Computed values

compound, space group, system, theory, remark, result, measured
Mg3BN3, P4/mmm, -, DFT-r2SCAN, -, volume 10.7 Å³/atom, Mg3BN3 (P63/mmc): volume = 12.46 Å³/atom (diffraction)
Li3NdTb2Se6, C2/m, -, DFT-HSE06, 4f levels left out, computed VBM–CBM gap 2.24 eV, -
CsMnP, P4/nmm, T = 600 K, r2SCAN+rVV10, -, frequency ω at which the normalized cumulative κL of 100 nm grains reaches 50% 48 1/cm; frequency ω at which the normalized cumulative κL of 100 nm grains reaches 90% 159 1/cm, -
rutile IrO2(101)/tetragonal AlInAs2(100) [zincblende (110)] interface, -, -, r2SCAN+rVV10, this method failed a lab check: work of separation, separation work 2.13 J/m2, -
YAg2Ga2, P4/nmm, -, DFT-r2SCAN, -, "abs. cross section per particle volume (small sphere in water, 400–700 nm) 23 μm²/μm³; abs. cross section per particle volume (small sphere in water, 700–1350 nm) 4.6 μm²/μm³", -
NdErSe3, Cmcm, -, r2SCAN+rVV10, -, electron effective mass m* 0.55 m_0, -
C5H8AgBrN2, C2/c, -, r2SCAN+rVV10 shifted to the HSE06 gap, -, refractive index at 589 nm normal to the bc plane 1.75; refractive index nb at 589 nm 1.76; refractive index n in the crystallographic c direction at λ = 589 nm 1.83, -
ordered In0.5Al0.5As, R3m, Fe atom occupying an In lattice site (FeIn), r2SCAN+rVV10 with HSE06 band edges, -, number of unpaired electrons (q = 0) 5; number of unpaired electrons (q = -1) 4, -
CsV(SO4)2, R-3, -, r2SCAN+U shifted to the HSE06 gap, -, "direct absorption onset at α = 1 μm⁻¹ 3.50 eV; computed absorption onset energy minus bandgap 0.22 eV; direct absorption onset at α = 10 μm⁻¹ 5.03 eV; direct absorption coefficient at 589 nm 0.00 per μm; ideal solar cell efficiency η (thickness L = 0.5 μm, direct absorption) 0.9 %", -
GdMgIn, P-62m, -, DFT-r2SCAN, -, total magnetic moment per atom 0.00 μB per atom, -
ordered Hf0.5Zr0.5O2, Pc, "W–Y complex (WHf–YHf), ordered arrangement of the alloy atoms", DFT-HSE06, some electrons of W_Hf–Y_Hf(-4) may be the host's own; some electrons of W_Hf(-3) may be the host's own, "binding energy of the complex (W_Hf′′′ + Y_Hf′ -> (W_Hf–Y_Hf)′′′′, energy released on pairing) -0.23 eV", -
Ni12GaTe20Cl3(001) slab, C2/m, non-spin-polarized, r2SCAN+rVV10, -, work function Φ 6.12 eV, -
Hf2Te, I4/mmm, -, DFT-r2SCAN, -, formation enthalpy -0.38 eV per atom, -
AgInCr4S8, F-43m, -, DFT-r2SCAN, -, electron density-of-states effective mass 0.14 m_0; CB effective density of states at 300 K 1.4e+18 per cm³; separation between the lowest conduction band and the next one of the same spin 0.91 eV; energy separation to the opposite-spin conduction band minimum 0.59 eV; valence-band hole effective mass 4.3 m_0; density of states effective mass of holes 12 m_0, -
MnRhIr3, Cm, -, DFT-r2SCAN, -, single-crystal elastic constant C44 213 GPa; single-crystal elastic constant C55 133 GPa; single-crystal elastic constant C66 206 GPa; single-crystal elastic constant C15 39.5 GPa; single-crystal elastic constant C25 1.7 GPa; single-crystal elastic constant C35 -28.4 GPa, -
CoAlTeO6, C2/c, -, r2SCAN+U, -, mean atoms-in-molecules (AIM) charge on Co 1.84 e; mean atoms-in-molecules (AIM) charge on Al 2.59 e; mean atoms-in-molecules (AIM) charge on Te 3.45 e; mean atoms-in-molecules (AIM) charge on O -1.31 e, -